1. WHfZr2N4 [C2/m, No. 12]: hybrid DFT (HSE06) calculated band gap 0.00 eV
2. palladium diantimonide [Pnnm, No. 58], uniaxial [010] strain of +1.2%: hybrid DFT (HSE06) volume 23.6 Å³/atom; vs experiment: unstrained PdSb2 (Pa-3): volume 22.45 Å³/atom (diffraction)
3. CdLaCsSe3 [Cmcm, No. 63]: r2SCAN+rVV10 electron mass (along a) 0.25 m_e, electron mass (along c) 0.29 m_e, electron mass (along b) 0.45 m_e
4. RhTeCl [C2/m, No. 12], electron carriers: HSE06+SOC highest power factor over relaxation time (with a coefficient of at least 100 microvolt per K, 300 K) 27 ×10¹⁰ W/(m K² s)
5. C12H16CaK2N12O16 [C2/m, No. 12]: r2SCAN+rVV10 distance to the next valence band 0.00 eV
6. columbite nickel niobate(100) surface, O termination above Nb: r2SCAN+U surface energy 1.33 J/m2
7. Rh10SnPb [C2/m], +1% uniaxial strain along [100]: hybrid DFT (HSE06) calculated band gap 0.00 eV
8. GaSn2 [C2/m]: DFT (r2SCAN) colour CIELAB (L*) 93, colour CIELAB (a*) -1, colour CIELAB (b*) -1, colour CIELAB (C*) 1
9. Bi2CuCs5 [R-3m, No. 166]: r2SCAN shifted to the HSE06 gap+SOC refractive index at long wavelengths 2.77, electronic permittivity 7.66, refractive index at 589 nm 3.24, birefringence at long wavelengths 0.340, birefringence at 589 nm 0.272, onset of direct absorption at 1 per μm 1.36 eV
10. C22H12Se4 [P-1], on the lattice of C22H12S4: r2SCAN+rVV10+SOC calculated band gap 1.50 eV
11. AuCu5La6 [Immm, No. 71]: DFT (r2SCAN) resistivity times mean free path along worst axis 14.5 ×10⁻¹⁶ Ω m²
12. Au2BaSiSe3S [P1, No. 1]: r2SCAN+rVV10 shear modulus 11.2 GPa, Young's modulus 30.3 GPa, Poisson ratio 0.36, density 6.55 g/cm³, hydrostatic bulk modulus 33.1 GPa, universal anisotropy index 2.3
13. Hf2PtAu [P21/m]: DFT (PBEsol) bulk modulus 173 GPa
14. FeYSi(100) surface [P4/nmm, No. 129], 12.0 Å slab: AM05 (remark: doubtful: it includes the strain energy of another functional's geometry) surface energy 1.99 J/m2
15. MgCu2SiSe2S2 [Fmm2, No. 42], electron carriers: HSE06+SOC Seebeck coefficient at 300 K (doping 1e+18 per cm³) -311 μV/K, Seebeck coefficient at 300 K (doping 1e+19 per cm³) -134 μV/K, Seebeck coefficient at 300 K (doping 1e+20 per cm³) -37 μV/K
16. NpCuCsS3 [Cmcm, No. 63]: r2SCAN+rVV10 mean electron mass 3.50 m_e
17. AuNiBa2As2 [P-6m2, No. 187]: r2SCAN+rVV10 elastic constant (C11) 120 GPa, elastic constant (C12) 59.7 GPa, elastic constant (C13) 34.6 GPa, elastic constant (C33) 96.4 GPa, elastic constant (C44) 31.8 GPa
18. YInO2 [Pmmm, No. 47]: DFT (r2SCAN) density of states within about 0.4 eV of the Fermi level 0.101 states/eV per atom
19. V5Si3B [P63/mcm]: DFT (r2SCAN) shear modulus 155 GPa, Young's modulus 376 GPa, Poisson ratio 0.21, density 5.43 g/cm³, hydrostatic bulk modulus 218 GPa, universal anisotropy index 0.01
20. Al2RuZr [F-43m, No. 216]: DFT (r2SCAN) (remark: without LO-TO splitting) top optical phonon 346 cm-1
21. magnesium ferrite [Cmcm, No. 63]: a learned potential, harmonic, on a structure that the potential relaxed and DFT didn't lowest optical phonon at Γ (negative if imaginary) by a learned potential 62 cm⁻¹, highest phonon at Γ without the LO shift by a learned potential 666 cm⁻¹, lowest phonon among the waves that double the cell (negative if imaginary) by a learned potential 44 cm⁻¹, most imaginary phonon (negative, or 0 if there is none) by a learned potential 0 cm⁻¹, top of the phonon spectrum by a learned potential 677 cm⁻¹, mean phonon frequency by a learned potential 361 cm⁻¹
22. PtCuAsSe2 [Cmc21, No. 36]: DFT (r2SCAN) resistivity times mean free path along worst axis 165 ×10⁻¹⁶ Ω m²
23. CeCmV2O8 [I-4m2]: r2SCAN+U electron density of states mass 0.64 m_e, effective density of conduction states at 300 K 1.3e+19 per cm³, distance to the next conduction band of its spin 0.66 eV, distance to the conduction bottom of the other spin 0.19 eV, hole mass 19 m_e, hole density of states mass 16 m_e
24. R-3c TeO3(0001) on R-3c Ga2O3(0001): r2SCAN+rVV10 work of separation 2.77 J/m², shortest distance across 1.84 Å, interface dipole -0.254 eV